First-principles data

r²SCAN predicts that tetragonal Au2CaGe2 (space group I4/mmm, #139) has a heat capacity at 50 K and constant volume of 62.0 J/(mol K), a heat capacity at 100 K and constant volume of 97.5 J/(mol K), a heat capacity at 200 K and constant volume of 116.5 J/(mol K), a heat capacity at 298 K and constant volume of 121.0 J/(mol K), a heat capacity at 600 K and constant volume of 123.5 J/(mol K) and a heat capacity at 1000 K and constant volume of 124.5 J/(mol K). PBEsol+DMFT gives monoclinic PtNiTa (space group C2/m, #12) (ε_biax = +2% in the (001) plane) a linear specific heat coefficient γ of 3.840 mJ/(mol K²). r²SCAN+U predicts that NaFe3(SO4)2(OH)6 (space group C2) has a heat capacity at 50 K and constant volume of 65 J/(mol K), a heat capacity at 100 K and constant volume of 159 J/(mol K), a heat capacity at 200 K and constant volume of 296 J/(mol K), a heat capacity at 298 K and constant volume of 387 J/(mol K), a heat capacity at 600 K and constant volume of 517 J/(mol K) and a heat capacity at 1000 K and constant volume of 572 J/(mol K). r²SCAN gives CaYPdPt (space group F-43m) a hull distance of 38 meV atom⁻¹, a cohesive energy of 4.97 eV per atom, a D(EF) of 0.48 per eV per atom, a γ_band of 4.52 mJ/(mol K²), a density of 8.52 g/cm³ and an E_form (SOC) of -0.948 eV per atom. r²SCAN predicts that luzonite Cu3AsS4 has a Cp at room temperature of 186.4 J/(mol K), a specific heat capacity at room temperature of 0.474 J g⁻¹ K⁻¹ and an electronic contribution to the heat capacity of 0.8 J/(mol K). When Cu3AsS4 (enargite, Pmn21) is measured, the heat capacity is 190.4 J/(mol K) (298.15 K). r²SCAN predicts that τ-Al3Co20B6 has a Cp at room temperature of 644 J/(mol K), a specific heat capacity at room temperature of 0.486 J g⁻¹ K⁻¹ and an electronic contribution to the heat capacity of 17 J/(mol K). r²SCAN, quasi-harmonic to first order, at constant pressure, with the electrons' part, if any gives CF-type Al2CaO4 a r2SCAN isobaric heat capacity at room temperature of 123.9 J/(mol K). In the lab, Al2CaO4 (P21/c) shows a heat capacity of 120.6 J/(mol K) (298 K). r²SCAN predicts that tetragonal CoFeAcB2 (space group I-4m2, #119) has a hull distance of 121 meV atom⁻¹, a cohesive energy of 5.31 eV per atom, a D(EF) of 0.39 per eV per atom, a γ_band of 4.55 mJ/(mol K²), a density of 8.44 g/cm³ and an E_form (SOC) of -0.256 eV per atom. r²SCAN predicts that theta-TaN has a V(300 K) of 10.84 A^3/atom, a density ρ at room temperature of 14.93 g/cm³, a static bulk modulus of 359 GPa, a bulk modulus K at T = 0 K of 353 GPa, a bulk modulus K at room temperature of 350 GPa and a Cp at room temperature of 37.4 J/(mol K). Measurements on it find a volume of 10.78 Å³/atom (diffraction) and a bulk modulus of 351 GPa (powder, in situ high-pressure X-ray diffraction). Measurements on TaN (hexagonal, P-62m) find a density of 14.1 g/cm³ (directly measured, not X-ray density). Measurements on TaN (phase not stated) find a heat capacity of 9.7 cal/(mol K) (293 K). r²SCAN gives tetragonal Bi2RuZr4 (space group I4/mcm, #140) a hull distance of 49 meV atom⁻¹, a cohesive energy of 5.29 eV per atom, a D(EF) of 0.78 per eV per atom, a γ_band of 12.88 mJ/(mol K²), a density of 8.67 g/cm³ and an E_form (SOC) of -0.459 eV per atom. r²SCAN gives tetragonal NiCoBaP2 (space group I-4m2, #119) a hull distance of 8 meV atom⁻¹, a cohesive energy of 4.50 eV per atom, a D(EF) of 0.63 per eV per atom, a γ_band of 7.45 mJ/(mol K²) and a density of 5.80 g/cm³. PBEsol+DMFT predicts that hexagonal FeS (space group P6_3/mmc, #194) (remark: doubtful: the result may owe much to the strain of another method's geometry) has a linear specific heat coefficient γ of 10.574 mJ/(mol K²). Measurements on FeS (P4/nmm) find a Sommerfeld coefficient of 3.8 mJ/(mol K²) (from 0.4 to 15 K, from the heat capacity, on crystals).